La
Electron affinity: 0.56 eV

Na
Electron affinity: 0.55 eV

Re
Electron affinity: 0.060 eV

Pb
Electron affinity: 0.36 eV